First-principles data

CoFe4V5 [P4/mmm] | DFT (r2SCAN) | CIELAB lightness: 77 | a* coordinate in CIELAB color space: 0.00 | colour coordinate b*: -2 | C*ab: 2
CuP2 [P2_1/c], electron carriers | r2SCAN+SOC (remark: The undoped crystal's own electrons and holes change the coefficient by 10 μV/K or more up to 10¹⁸ per cm³ at 900 K, and the second set's often at heavier doping and lower temperature too. Those values hang on the gap, and on giving electrons and holes the same relaxation time. r2SCAN usually makes a gap too narrow. HSE06 gives these bands a gap of 1.52 eV) | S (600 K, doping 1e+18 cm⁻³): -630 uV/K | S (600 K, doping 1e+19 cm⁻³): -432 uV/K | S (600 K, doping 1e+20 cm⁻³): -240 uV/K | S (600 K, doping 1e+21 cm⁻³): -109 uV/K
SnPtPd2 [P4/mmm] | DFT (r2SCAN) | zz component of the Pd electric-field-gradient tensor in its principal axis system: -7.98 ×10²¹ V/m² | asymmetry parameter η of the Pd EFG tensor: 0.02 | modulus of the palladium nuclear quadrupole coupling e²Qq/h: 127 MHz | highest Pd NQR frequency: 38.2 MHz | zz component of the Sn electric-field-gradient tensor in its principal axis system: 0.66 ×10²¹ V/m² | asymmetry parameter η of the Sn EFG tensor: 0.00
GaN, B(Ga)–As(N) pair | DFT (r2SCAN) (remark: As_N–B_Ga(+4) may not be converged) | (4+/2+) thermodynamic transition level above the valence band edge: -0.39 eV
zinc-blende CdS [F-43m], hole transport | r2SCAN+SOC | S (300 K, doping 1e+18 cm⁻³): 598 uV/K | S (300 K, doping 1e+19 cm⁻³): 401 uV/K | S (300 K, doping 1e+20 cm⁻³): 215 uV/K | S (300 K, doping 1e+21 cm⁻³): 71 uV/K
Ga2Si2O7 [C2/m] | hybrid DFT (HSE06) | mean atomic volume: 10 A^3/atom
Pd2SrGe2 [I4/mmm] | DFT (r2SCAN) | strontium 4d density of states at the Fermi energy per eV per strontium atom: 0.50 | palladium 4d density of states at the Fermi energy per eV per palladium atom: 0.38 | germanium 4s density of states at the Fermi energy per eV per germanium atom: 0.052 | germanium 4p density of states at the Fermi energy per eV per germanium atom: 0.56
PdCu3(110) (Pm-3m) on a Ca2SiO4(010) (Pnma) substrate | r2SCAN+rVV10 with HSE06 band edges (remark: this method failed a lab check: a barrier's change between two metals on one substrate) | φBn: 2.07 eV | φBp: 3.86 eV
CaLiAs [P-6m2] | PET-OMat-S (machine-learned potential) | lowest zone-center optical phonon frequency (negative if imaginary): 93.72 cm-1
NdRhO3(001) (Pnma) grown on Ba2Bi2O5(100) (P2_1/c) | r2SCAN+rVV10 | work of separation W_sep: 1.37 J m-2 | shortest interfacial contact distance: 2.08 Å | potential step due to the interface dipole: 0.269 eV
scheelite-type MoSrO4 | DFT (r2SCAN) | square root of the c-axis mean-square displacement (MSD) of Sr at 298 K: 0.083 Å | u_rms of Sr perpendicular to c at 298 K: 0.088 Å | square root of the c-axis mean-square displacement (MSD) of Mo at 298 K: 0.088 Å | u_rms of Mo perpendicular to c at 298 K: 0.075 Å | square root of the c-axis mean-square displacement (MSD) of O at 298 K: 0.105 Å | u_rms of O perpendicular to c at 298 K: 0.104 Å
wurtzite AlN [P63mc], Ge on Al's site next to Ti on Al's site | hybrid DFT (HSE06) | (2+/+) thermodynamic transition level above the valence band edge: 2.90 eV | (2+/+) thermodynamic transition level below the conduction band edge: 2.70 eV | (+/-) thermodynamic transition level above the valence band edge: 4.41 eV | (+/-) thermodynamic transition level below the conduction band edge: 1.18 eV | (-/2-) thermodynamic transition level above the valence band edge: 5.52 eV | (-/2-) thermodynamic transition level below the conduction band edge: 0.08 eV
Bi2Au2CaSr [P-3m1] | r2SCAN+rVV10 | 400–700 nm absorption cross section per volume of a sphere in water in the small-particle limit: 14 μm²/μm³ | 700–1350 nm absorption cross section per volume of a sphere in water in the small-particle limit: 2.2 μm²/μm³
La2CaGeN [P4/mmm] | DFT (r2SCAN) | imaginary dielectric function ε2 (interband only) at 0.5 eV: 16 | imaginary dielectric function ε2 (interband only) at 0.75 eV: 12 | imaginary dielectric function ε2 (interband only) at 1 eV: 9.3 | imaginary dielectric function ε2 (interband only) at 1.25 eV: 6.9 | imaginary dielectric function ε2 (interband only) at 1.5 eV: 7.1 | imaginary dielectric function ε2 (interband only) at 2 eV: 11
C8H24Cl2AgN4O8 [P-1] | DFT (PBEsol) (remark: doubtful: it includes the strain energy of another functional's geometry) | formation energy: -0.2 eV/atom
Ga2Pd2Ca [P4/nmm] | DFT (r2SCAN) | mean Ca Bader volume: 13.9 Å³ | mean Pd Bader volume: 22.8 Å³ | mean Ga Bader volume: 16.9 Å³
AlAu6CuSr2 [C2/m] | DFT (r2SCAN) | average Bader charge of Sr: 1.50 e | average Bader charge of Cu: 0.18 e | average Bader charge of Au: -0.85 e | average Bader charge of Al: 1.92 e
CdMg6O7 [Immm] | HSE06+BSE | Eb (lowest direct exciton): 0.744 eV | n(589 nm) with excitonic effects: 1.845
AlSr3Sb3 [Cmce], H(i) defect | hybrid DFT (HSE06) | (+/-) thermodynamic transition level above the valence band edge: 0.74 eV | (+/-) thermodynamic transition level below the conduction band edge: 0.28 eV
Ta1.5Nb1.5Sn [Pm-3n], random alloy | DFT (r2SCAN) | mixing energy per atom (ΔE_mix): -0.2 meV per atom | interaction parameter of mixing Ω_mix: -0.001 eV per shared site | net spin magnetic moment per atom: 0.00 Bohr magnetons per atom | density ρ: 11.82 g/cm³ | relative volume deviation from Vegard's law: 0.0 %
ZrSnO4 [C2/c], holes | HSE06+SOC | S (900 K, doping 1e+18 cm⁻³): 881 uV/K | S (900 K, doping 1e+19 cm⁻³): 683 uV/K | S (900 K, doping 1e+20 cm⁻³): 485 uV/K | S (900 K, doping 1e+21 cm⁻³): 294 uV/K
Zn4Pd4Ca3 [Immm] | DFT (r2SCAN) | (ρλ)_max (worst transport axis): 21.5 ×10⁻¹⁶ Ω m²
Al3Fe2Ti3 [P-62m] | DFT (r2SCAN) | formation energy: -0.3 eV/atom
PdPt4 [Immm] | DFT (r2SCAN) | saturation magnetisation μ_0M_s: 0.21 T | degree of spin polarisation at the Fermi energy: -17 %
stannite CdCu2GeSe4 [I-42m] | BEEF-vdW | lowest zone-center optical phonon frequency (negative if imaginary): 44.62 cm-1
Sr2Ni(PO4)2 [P21/c], (010) surface, ending in Sr over O | r2SCAN+U | occupied surface-state energy relative to the VBM: 0.14 eV | depth of empty surface states below the conduction band minimum: 0.49 eV | scalar surface stress ½ Tr f (positive if tensile): 0.4 N/m
CoTiF6 [R-3] | r2SCAN+U | modulus of the titanium nuclear quadrupole coupling e²Qq/h: 1.56 MHz | highest Ti NQR frequency: 0.335 MHz | zz component of the F electric-field-gradient tensor in its principal axis system: 8.73 ×10²¹ V/m² | asymmetry parameter η of the F EFG tensor: 0.12
AlCo3 [I4/mmm] | PET-OMat-S (machine-learned potential) | Voigt–Reuss–Hill shear modulus: 65.23 GPa | Young's modulus (Voigt–Reuss–Hill average): 174.8 GPa | c11: 318.9 GPa | c12: 58.80 GPa | c13: 167.8 GPa | c33: 211.3 GPa
InLa5S8 [I-4] | DFT (r2SCAN) | mean La Bader volume: 20.7 Å³ | mean In Bader volume: 24.1 Å³ | mean S Bader volume: 27.0 Å³
ZnO, Sn(Zn)–Ag(Zn) pair | hybrid DFT (HSE06) (remark: shallow levels aren't counted) | max. stable charge state: 2 e | min. stable charge state: 1 e
SrLaCrO4 [I4mm], at 300 K | r2SCAN+U | cubic force at classical thermal amplitudes (% of harmonic): 13 | four-phonon scattering as a percentage of all scattering of heat-carrying phonons: 10 | percent of lattice heat conduction due to interband phonon tunneling: 6
CaC6 [P6_3/mmc] | DFT (r2SCAN) | B0: 170 GPa; vs experiment: CaC6 (rhombohedral, R-3m): bulk modulus = 119 GPa (300 K, synchrotron x-ray diffraction in diamond-anvil cell)